Computed values

compound; symmetry; case; lab value; method; remark; result
monoclinic In3Al4P2As5; No. 8; -; -; DFT-HSE06; -; "cell parameter a 17.88 angstrom; b lattice parameter 4.102 angstrom; unit-cell parameter c 10.04 angstrom; density 4.326 g/cm³; mean NN distance 2.452 angstrom; conventional unit cell angle β 112.1 °"
CsCl-type IrAl; -; -; a = 2.985 Å (B2); DFT-HSE06; -; cell parameter a 2.983 angstrom
rhombohedral GdTlS2; No. 166; -; a = 4.048, c = 22.4 Å (diffraction); DFT-PBEsol; -; "cell parameter a 4.008 angstrom; unit-cell parameter c 22.05 angstrom; density 6.915 g/cm³; mean NN distance 2.859 angstrom; mean bond length at the Tl site for 6-fold coordination 3.183 angstrom"
orthorhombic Hf2ZrFe4Ge4; No. 71; -; -; DFT-PBEsol; -; "cell parameter a 3.836 angstrom; b lattice parameter 6.597 angstrom; unit-cell parameter c 12.76 angstrom; density 9.895 g/cm³; mean NN distance 2.473 angstrom"
stannite Ag2CdSnS4; -; -; -; DFT-r2SCAN; -; "cell parameter a 5.740 angstrom; unit-cell parameter c 11.94 angstrom"
monoclinic Ta2NbWSi8; No. 10; -; -; DFT-r2SCAN; -; "cell parameter a 6.511 angstrom; b lattice parameter 3.250 angstrom; unit-cell parameter c 8.705 angstrom"
MoAgCl6; R-3; Ta substituting for Mo, 1 in 4; -; DFT-r2SCAN; -; "cell parameter a 6.227 angstrom; unit-cell parameter c 17.19 angstrom; doped-site bond distance d_avg, averaged over the 6 nearest neighbours 2.358 angstrom; change in average atomic volume 1.840 %"
wurtzite aluminium arsenide; No. 186; -; AlAs (F-43m): density 3.79 g/cm³ (298 K); DFT-r2SCAN; -; "cell parameter a 4.005 angstrom; unit-cell parameter c 6.586 angstrom; density 3.700 g/cm³; mean NN distance 2.456 angstrom; shortest As–neighbor distance in the first coordination shell 2.456 angstrom; first-shell As bond distance (max.) 2.466 angstrom"
α-lithium iodate; -; -; a = 5.481 Å; r²SCAN+D4; -; "cell parameter a 5.446 angstrom; unit-cell parameter c 5.084 angstrom"
orthorhombic NGO; -; -; a = 5.498 Å (295 K, X-ray Bond method, on the paper's own axes); vdW-DF3-opt2; -; "cell parameter a 5.561 angstrom; b lattice parameter 7.744 angstrom; unit-cell parameter c 5.438 angstrom"
L12 ThRh3; -; -; a = 4.139 Å (diffraction); optB88-vdW; -; cell parameter a 4.135 angstrom
InSb (indium(III) antimonide); -; -; a = 6.47 Å (zinc blende, principal phase of zone-levelled In-Sb-Te ingot, X-ray diffraction); DFT-r2SCAN; -; cell parameter a 6.555 angstrom
tetragonal ThMn2Si2; No. 139; all spins aligned parallel; ThMn2Si2 (ThCu2Si2 type, I4/mmm): a = 4.019, c = 10.483 Å (293 K); DFT-PBEsol; -; "cell parameter a 3.952 angstrom; unit-cell parameter c 10.24 angstrom; density 8.264 g/cm³; mean NN distance 2.498 angstrom"
cubic MnAl (manganese aluminum); No. 221; palladium substitutional on aluminum (Pd_Al), 1 out of 16; -; DFT-r2SCAN; -; "cell parameter a 3.041 angstrom; doped-site bond distance d_avg, averaged over the 8 nearest neighbours 2.699 angstrom; change in average atomic volume 0.956 %"
Heusler Pd2HfAl; Fm-3m; -; a = 6.367 Å (295 K, powder X-ray diffraction); DFT-HSE06; -; cell parameter a 6.386 angstrom
orthorhombic Tl2Cu2SnS4; No. 72; -; a = 5.379, b = 11.268, c = 13.413 Å (175 K, diffraction, on the paper's own axes); r²SCAN0; -; "cell parameter a 5.372 angstrom; b lattice parameter 11.392 angstrom; unit-cell parameter c 13.562 angstrom"
WC-type zirconium monotelluride; -; -; a = 3.763, c = 3.862 Å (diffraction); DFT-r2SCAN; -; "cell parameter a 3.806 angstrom; unit-cell parameter c 3.868 angstrom; density 7.488 g/cm³; mean NN distance 2.927 angstrom; shortest Te–neighbor distance in the first coordination shell 2.927 angstrom; first-shell Te bond distance (max.) 2.927 angstrom"
triclinic C12H11Cl3CoN6; No. 2; under 1 GPa pressure; C12H11Cl3CoN6 (P-1): a = 6.717, b = 9.674, c = 12.513 Å (single crystal, 100 K, single-crystal X-ray diffraction, on the paper's own axes); r²SCAN+D3(BJ); doubtful: two programs disagree under rVV10; "cell parameter a 6.447 angstrom; b lattice parameter 9.617 angstrom; unit-cell parameter c 12.12 angstrom; shortest Cl–neighbor distance in the first coordination shell 2.000 angstrom; first-shell Cl bond distance (max.) 2.512 angstrom"
NiPtAl2; P4/mmm; -; -; DFT-r2SCAN; -; "cell parameter a 4.057 angstrom; unit-cell parameter c 3.207 angstrom; density 9.682 g/cm³; mean NN distance 2.586 angstrom"
tetragonal ordered AlAs0.75Sb0.25; No. 121; -; -; DFT-r2SCAN; -; "cell parameter a 5.805 angstrom; unit-cell parameter c 11.59 angstrom"
ximengite (bismuth(III) phosphate); -; silicon substitutional on phosphorus (Si_P), 1 out of 6; -; DFT-r2SCAN; -; "cell parameter a 6.987 angstrom; unit-cell parameter c 6.511 angstrom; doped-site bond distance d_avg, averaged over the 4 nearest neighbours 1.631 angstrom; change in average atomic volume 0.056 %"
D022 VPd3; I4/mmm; -1% biaxial strain in the (001) plane; unstrained VPd3 (D022, I4/mmm): a = 3.847, c = 7.753 Å; DFT-r2SCAN; -; "cell parameter a 3.817 angstrom; unit-cell parameter c 7.872 angstrom; density 10.72 g/cm³; mean NN distance 2.699 angstrom; shortest V–neighbor distance in the first coordination shell 2.699 angstrom; first-shell V bond distance (max.) 2.741 angstrom"
Sc3Ru3Ge2Si; P-62m; -; -; DFT-r2SCAN; -; "cell parameter a 6.957 angstrom; unit-cell parameter c 3.383 angstrom"
MoCo2; -; (001) film, about 8 Å thick ({0001} on the underlying hexagonal axes); -; DFT-PBEsol; -; "cell parameter a 2.589 angstrom; b lattice parameter 13.21 angstrom; mean NN distance 2.438 angstrom; thickness excluding van der Waals radii 6.125 angstrom"